As measured, Ge (P43212, 12 atoms per cell, diffraction) is found to have a unit cell volume of 245.5 Å³.
As measured, HoPdTl (Fe2P type, P-62m, Z = 3) is found to have a unit cell volume of 192.5 Å³.